Simulation summary

formula & space group & case & observed & functional & remark & result \\
\hline
P3221 CaIr2P2 (10-10) with an I4/mmm molybdenum disilicide (001) overlayer & - & - & - & r2SCAN+rVV10 & - & shortest distance across the interface 2.24 Å; interface dipole potential 1.18 eV \\
Mg4MnO5 & C2/m & - & - & r2SCAN & - & mean local plus induced spin moment per Mn atom 4.97 μ_B \\
SmTe3 & Cmcm & - & - & r2SCAN+rVV10 & - & elastic constant C11 104 GPa; elastic constant C12 13.1 GPa; elastic constant C13 66.4 GPa; elastic constant C22 58.6 GPa; elastic constant C23 12.6 GPa; elastic constant C33 106 GPa \\
ThNI & P4/nmm & native N interstitial, in the growth that favours it most & - & r2SCAN+rVV10 with HSE06 band edges & - & formation energy in the +1 charge state with the Fermi level at the valence band maximum 2.70 eV; formation energy in the 0 charge state with the Fermi level at the valence band maximum 4.02 eV; formation energy in the -1 charge state with the Fermi level at the valence band maximum 5.37 eV; formation energy in the -2 charge state with the Fermi level at the valence band maximum 9.10 eV \\
monoclinic ZrO2 & P21/c & Mg on Zr's site next to Ta on Zr's site & - & PBE0 & the host may rearrange around Mg_Zr–Ta_Zr(+2); the host may rearrange around Mg_Zr(+1) & complex binding energy for Mg_{Zr}⁺¹ + Ta_{Zr}⁺¹ ⇌ (Mg_{Zr}-Ta_{Zr})⁺² (positive if bound) 0.04 eV \\
ZrMnP & P21/m & - & - & r2SCAN & - & D(E_F) 0.46 per eV per atom \\
Li3Ag15IBr17 & P31m & - & - & r2SCAN & - & optical dielectric constant calculated with r2SCAN 3.83 \\
La2IrGa10 & I4/mmm & - & - & r2SCAN & - & hyperbolic window width 0.00 eV; average interband dielectric loss factor ε″ over the 800–2500 nm band 42 \\
Ag2Si2O5 & Pbcn & electrons in the conduction band & - & r2SCAN + spin-orbit coupling & - & (PF/τ)_max (300 K) 3.3 ×10¹⁰ W/(m K² s); (PF/τ)_max (600 K) 8.5 ×10¹⁰ W/(m K² s); (PF/τ)_max (900 K) 15 ×10¹⁰ W/(m K² s) \\
Ca2HfSnN4 & P2/m & (31-1) surface plane, terminated by N (out of Ca2HfSnN4) over Ca2HfSnN3 (out of Ca2HfSnN4) and Ca2HfSnN4, from the bulk band edges & - & r2SCAN & - & surface ionization potential 3.99 eV \\
TiCr3Ni12 & P4/mmm & - & - & r2SCAN & - & formation energy -0.09 eV/atom \\
Hf7ZrO16 & I-4m2 & electrons & - & r2SCAN + spin-orbit coupling & - & (PF/τ)_max (300 K) 9.8 ×10¹⁰ W/(m K² s); (PF/τ)_max (600 K) 19 ×10¹⁰ W/(m K² s); (PF/τ)_max (900 K) 22 ×10¹⁰ W/(m K² s) \\
Na2MnH9 & P-62m & - & - & r2SCAN & - & effective mass of electrons 3.60 m_0 \\
Sr2PtZn3Al4 & P-4m2 & - & - & r2SCAN & - & formation energy -0.46 eV/atom \\
LaInO3 & P63/mmc & (10-10) surface, ending in InO2 over La2O2 & - & r2SCAN & - & surface energy 0.80 J/m² \\
Ba2GeO4 & P21/c & electrons & - & HSE06 + spin-orbit coupling & - & S (900 K, doping 1e+18 cm⁻³) -518 uV/K; S (900 K, doping 1e+19 cm⁻³) -322 uV/K; S (900 K, doping 1e+20 cm⁻³) -144 uV/K \\
La3Ni2O7 & I4/mmm & - & La3Ni2O7 (Cmcm): ordered moment = 0.66 μB (powder, for Ni, 4 K, muon spin rotation) & r2SCAN+U & - & magnetic moment on the nickel atom 1.42 μ_B \\
Sc3IrRuTl & I4/mmm & - & - & SG4 & - & electronic DOS in a window of about ±0.4 eV centered on the Fermi energy 0.370 states/eV per atom; mixing energy relative to Sc3Ru2Tl and Sc3Ir2Tl in the P4/mmm structure -23.35 meV atom⁻¹ \\
ordered Sn0.375Si0.125Ge0.5 & Cm & at 1.5 GPa & - & r2SCAN & - & maximum distance from Ge to its first-shell neighbors 2.636 Å; ΔV/V_0 -2.447 % \\
Sr4LaBiTe4 & I4/m & - & - & Meep, on r2SCAN with the gap of HSE06 & - & wire-grid extinction ratio (ER) at λ = 248 nm 37.0 dB; TM transmittance of the wire-grid polarizer at 248 nm 44 % \\
Na2TlOsBr8 & P2/m & - & - & r2SCAN+rVV10 & - & calculated direct band gap 0.30 eV; calculated band gap with SOC 0.34 eV \\
BaSb2B2O7 & R32 & (0001) surface plane & - & r2SCAN+rVV10 & - & surface ionization potential 5.89 eV \\
VFeZn & P3m1 & - & - & r2SCAN + spin-orbit coupling & - & m_orb(V) for M ∥ c -0.025 μ_B; m_orb(V) for M ∥ a -0.019 μ_B \\
Sc2PtPd & Fm-3m & neutral Pd-on-Sc antisite, 32-atom cell, from the pure elements & - & r2SCAN+SOC & - & energy of formation 0.78 eV \\
ScCr2S4 & Imma & - & - & r2SCAN & - & plasma energy 1.42 eV; root mean square (RMS) electron velocity on the Fermi surface 1.93 ×10⁵ m/s; ρλ 51.8 ×10⁻¹⁶ Ω m²; min. plasma freq. 0.92 eV; largest principal plasma frequency 2.04 eV; ρ × λ (best axis) 28.5 ×10⁻¹⁶ Ω m² \\
C12H12O2S & P1 & - & - & r2SCAN+rVV10 & - & calculated band gap 2.38 eV \\
Ag2BiGaO4 & P-3m1 & - & - & MACE-MPA-0 (machine-learned potential) & - & Voigt–Reuss–Hill shear modulus 22.61 GPa; VRH-averaged elastic modulus E 62.91 GPa; single-crystal elastic constant C11 109.6 GPa; single-crystal elastic constant C12 76.90 GPa; single-crystal elastic constant C13 68.68 GPa; single-crystal elastic constant C33 272.8 GPa \\
YAgTe2 & P-421m & Te vacancy & - & r2SCAN+rVV10 with HSE06 band edges & - & zero-phonon energy for hole capture at a centre of charge +1 1.00 eV; Franck–Condon shift for hole capture at charge +1 1.14 eV \\
Si & - & S-vacancy complex & - & r2SCAN & at or just beyond a band edge in HSE06 & (+2/+1) CTL above the VBM -0.12 eV \\
ZrScP4 & P6/mmm & - & - & HSE06 & - & electronic DOS in a window of about ±0.2 eV centered on the Fermi energy 0.448 states/eV per atom \\
LiNi4Be3 & Im-3m & - & - & r2SCAN & - & B_0 170 GPa \\
InPuSn2Cl8 & P-1 & - & - & r2SCAN+rVV10 & - & ΔE to next VB (same spin) 0.16 eV; energy spacing ΔE between the α- and β-spin valence-band tops 0.65 eV \\